First-principles data

PET-OMat, by thermodynamic integration run on EuSc4S5 in #166 finished: melting temperature T_m calculated with a foundation potential = 1944 K, heat of fusion by a universal potential = 338 kJ/mol, ΔV/V on melting (uMLIP) = 22.2 %
PET-OMat, by thermodynamic integration run on NaFeO2 in #92 finished: melting temperature T_m calculated with a foundation potential = 1318 K, heat of fusion by a universal potential = 41.2 kJ/mol, ΔV/V on melting (uMLIP) = 3.5 % [lab value: melting point = 1620 K (γ)]
PET-MAD, by thermodynamic integration run on gamma-TiCu in #129 finished: melting temperature T_m calculated with a foundation potential = 1286 K, heat of fusion by a universal potential = 33.2 kJ/mol, ΔV/V on melting (uMLIP) = 2.8 % [lab value: melting point = 1244 K (differential scanning calorimetry)]
PET-MAD, by thermodynamic integration run on NaSrMgAg in #129 finished: melting temperature T_m calculated with a foundation potential = 649 K, heat of fusion by a universal potential = 40.8 kJ/mol, ΔV/V on melting (uMLIP) = -0.6 %